- K3MoPO7 (C2/m, Z = 4, 293 K, diffraction): volume of the unit cell (measured) 732 Å³
- UNiSn (F-43m, Z = 4, diffraction): volume of the unit cell (measured) 261 Å³
- C11H2F4O (P-1, Z = 2, 296 K, diffraction): volume of the unit cell (measured) 399 Å³
- TiB2 (hexagonal, P6/mmm, 3 atoms per cell): volume of the unit cell (measured) 25 Å³
- YbAu2 (I4/mmm, 6 atoms per cell, diffraction): volume of the unit cell (measured) 117 Å³
- La2TeO2 (I4/mmm, Z = 2, diffraction): volume of the unit cell (measured) 221 Å³
- KIO4 (I41/a, Z = 4, single crystal, 297 K, single-crystal X-ray diffraction): volume of the unit cell (measured) 413 Å³
- TaFe2 (C14, P63/mmc, 12 atoms per cell): volume of the unit cell (measured) 159 Å³
- VBiO4 (Pbcn, 24 atoms per cell, diffraction): volume of the unit cell (measured) 323 Å³
- MnFe2O4 (spinel, Fd-3m, 56 atoms per cell, ceramic, fired at 1330 C in air): volume of the unit cell (measured) 616 Å³
- TbB6 (cubic, Pm-3m, Z = 1): volume of the unit cell (measured) 69 Å³
- Ba2MnUO6 ((NH4)3FeF6 type, Fm-3m, 40 atoms per cell): volume of the unit cell (measured) 618 Å³
- AlP3O9 (P-3c1, Z = 6, 293 K, diffraction): volume of the unit cell (measured) 952 Å³
- ScAuGe (P63mc, Z = 2, X-ray diffraction): volume of the unit cell (measured) 110 Å³
- UGa2 (AlB2 type, P6/mmm, Z = 1): volume of the unit cell (measured) 62 Å³
- TlIO3 (R3m, hexagonal axes, 15 atoms per cell, 298 K, X-ray powder diffraction): volume of the unit cell (measured) 276 Å³
- CeRhSi (P213, Z = 4): volume of the unit cell (measured) 242 Å³
- Co2TiGe (Fm-3m, 16 atoms per cell, 298 K): volume of the unit cell (measured) 197 Å³
- FeNi2S4 (Fd-3m, 56 atoms per cell, diffraction): volume of the unit cell (measured) 848 Å³
- KLi2As (Pmmn, Z = 2): volume of the unit cell (measured) 188 Å³
- C7H9NS3 (P-1, Z = 2, 100 K, diffraction): volume of the unit cell (measured) 438 Å³
- ErAl9Fe4Si6 (P42/nmc, 80 atoms per cell, 298 K, diffraction): volume of the unit cell (measured) 1140 Å³
- NaSn4(PO4)3 (R3c, hexagonal axes, 120 atoms per cell, X-ray diffraction): volume of the unit cell (measured) 1900 Å³
- CePd2Si2 (ThCr2Si2 type, I4/mmm, 10 atoms per cell): volume of the unit cell (measured) 178 Å³